Calculated properties

Crystal, Symmetry, Case, Theory, Remark, Result, experimental value
CsCl-type YMg, -, +2.4% axial strain in the [110] direction, r2SCAN meta-GGA, -, lowest q = 0 optical phonon frequency ν_opt (minus sign if imaginary) 218.8 cm^-1; electron-phonon interaction constant lambda 0.403; electron mean free path λ (300 K) 3.995 nm, -
Ti2Ni, P-3m1, -, DFT (PBEsol), -, lowest q = 0 optical phonon frequency ν_opt (minus sign if imaginary) 105.6 cm^-1, -
breithauptite (NiSb), P6_3/mmc, -1.5% axial strain in the [0001] direction, DFT (PBEsol), -, lowest q = 0 optical phonon frequency ν_opt (minus sign if imaginary) 131.4 cm^-1; phonon-limited basal-plane resistivity at 300 K 8.486 μΩ·cm; 300 K lattice-scattering resistivity along c 11.48 μΩ·cm; electron-phonon interaction constant lambda 0.316; electron mean free path λ (300 K) 11.39 nm, -
TaHfN2, P-6m2, using the HfMoN2 cell parameters, r2SCAN meta-GGA, -, lowest q = 0 optical phonon frequency ν_opt (minus sign if imaginary) 117.3 cm^-1; phonon-limited basal-plane resistivity at 300 K 31.53 μΩ·cm; 300 K lattice-scattering resistivity along c 16.36 μΩ·cm; electron-phonon interaction constant lambda 0.461; electron mean free path λ (300 K) 6.438 nm, -
Al3AsSb2, P3m1, -3% uniaxial strain along [0001], DFT (PBEsol), -, lowest q = 0 optical phonon frequency ν_opt (minus sign if imaginary) 41.73 cm^-1; isotropic average of the lattice thermal conductivity tensor at 300 K 25.03 W/(m·K); lattice contribution to the thermal conductivity normal to the c axis at 300 K 28.01 W/(m·K); c-axis phonon thermal conductivity κph at T = 300 K 19.09 W/(m·K); orientation-averaged phonon thermal conductivity at 300 K for isotopically pure material 25.36 W/(m·K), -
HfTi2CN2, I4/mmm, -, DFT (PBEsol), -, lowest q = 0 optical phonon frequency ν_opt (minus sign if imaginary) 188.1 cm^-1; phonon-limited basal-plane resistivity at 300 K 31.71 μΩ·cm; 300 K lattice-scattering resistivity along c 17.74 μΩ·cm; electron-phonon interaction constant lambda 0.783; electron mean free path λ (300 K) 3.699 nm, -
NiMnNa2O4, I-4m2, -, PET-OMat-S (machine-learned potential), -, lowest q = 0 optical phonon frequency ν_opt (minus sign if imaginary) 90.27 cm^-1, -
NiMo3, Pm-3m, -, PET-OMat-S (machine-learned potential), -, lowest q = 0 optical phonon frequency ν_opt (minus sign if imaginary) 164.8 cm^-1, -
beta-Sn, I41/amd, -, DFT (PBEsol), -, lowest q = 0 optical phonon frequency ν_opt (minus sign if imaginary) 44.30 cm^-1; phonon-limited basal-plane resistivity at 300 K 8.638 μΩ·cm; 300 K lattice-scattering resistivity along c 14.05 μΩ·cm; electron-phonon interaction constant lambda 0.786; electron mean free path λ (300 K) 9.091 nm, "resistivity 9.013 μΩ cm (in the basal plane, 273 K), resistivity 13.08 μΩ cm (white tin, single crystal, along c, 273 K), electron–phonon coupling constant 0.7 (crystalline state)"
MnTa3S6, P6_3/mcm, -, MACE-MPA-0 (machine-learned potential), -, lowest q = 0 optical phonon frequency ν_opt (minus sign if imaginary) 41.19 cm^-1, -
PtYSb, F-43m, at 0.5 gigapascals, DFT (PBEsol), -, lowest q = 0 optical phonon frequency ν_opt (minus sign if imaginary) 133.8 cm^-1; isotropic average of the lattice thermal conductivity tensor at 300 K 5.539 W/(m·K); orientation-averaged phonon thermal conductivity at 300 K for isotopically pure material 5.563 W/(m·K), -
InCu2Au, P3m1, -, DFT (PBEsol), -, lowest q = 0 optical phonon frequency ν_opt (minus sign if imaginary) 49.61 cm^-1, -
hexagonal GaInO3, P6_3/mmc, +1.6% axial strain in the [0001] direction, PBE+D3(BJ), -, lowest q = 0 optical phonon frequency ν_opt (minus sign if imaginary) 79.35 cm^-1, -
AlB2-type HfB2, P6/mmm, -, DFT (PBEsol), -, lowest q = 0 optical phonon frequency ν_opt (minus sign if imaginary) 450.8 cm^-1; phonon-limited basal-plane resistivity at 300 K 4.401 μΩ·cm; electron-phonon interaction constant lambda 0.122; electron mean free path λ (300 K) 49.19 nm, resistivity 11 μΩ cm
AgZnN, F-43m, -, MACE-MPA-0 (machine-learned potential), -, lowest q = 0 optical phonon frequency ν_opt (minus sign if imaginary) -78.72 cm^-1, -
CaGaC, P4/nmm, -, DFT (PBEsol), -, lowest q = 0 optical phonon frequency ν_opt (minus sign if imaginary) 37.91 cm^-1, -
GeSi4C7, P-6, -, PET-MAD-S 1.6+D3(BJ) (machine-learned potential), doubtful: it relaxed to a cell whose proportions differ from the given one's by over 8%, lowest q = 0 optical phonon frequency ν_opt (minus sign if imaginary) -29.77 cm^-1, -
B2AsSb, R3m, -, DFT (PBEsol), -, lowest q = 0 optical phonon frequency ν_opt (minus sign if imaginary) 110.1 cm^-1; isotropic average of the lattice thermal conductivity tensor at 300 K 291.7 W/(m·K); lattice contribution to the thermal conductivity normal to the c axis at 300 K 341.5 W/(m·K); c-axis phonon thermal conductivity κph at T = 300 K 192.2 W/(m·K); orientation-averaged phonon thermal conductivity at 300 K for isotopically pure material 365.8 W/(m·K), -
Al3PAs2, P3m1, -, DFT (PBEsol), -, lowest q = 0 optical phonon frequency ν_opt (minus sign if imaginary) 65.07 cm^-1; isotropic average of the lattice thermal conductivity tensor at 300 K 47.39 W/(m·K); lattice contribution to the thermal conductivity normal to the c axis at 300 K 52.44 W/(m·K); c-axis phonon thermal conductivity κph at T = 300 K 37.29 W/(m·K); orientation-averaged phonon thermal conductivity at 300 K for isotopically pure material 47.39 W/(m·K); mean high-frequency relative permittivity 9.107, -
Bi3Tl2Pt4I3, Cm, -, PET-MAD-S 1.6+D3(BJ) (machine-learned potential), -, lowest q = 0 optical phonon frequency ν_opt (minus sign if imaginary) 41.74 cm^-1, -
HfTaC2, P4/mmm, -, r2SCAN meta-GGA, -, lowest q = 0 optical phonon frequency ν_opt (minus sign if imaginary) 160.3 cm^-1, -
Al2CuTi, P4/mmm, -, PW91, -, lowest q = 0 optical phonon frequency ν_opt (minus sign if imaginary) 173.8 cm^-1, -
Al3N2P, Imm2, -, DFT (PBEsol), -, lowest q = 0 optical phonon frequency ν_opt (minus sign if imaginary) 179.7 cm^-1, -
hexagonal CdSe, -, at 1 gigapascals, PET-OMAD-S (machine-learned potential), -, lowest q = 0 optical phonon frequency ν_opt (minus sign if imaginary) 29.28 cm^-1, -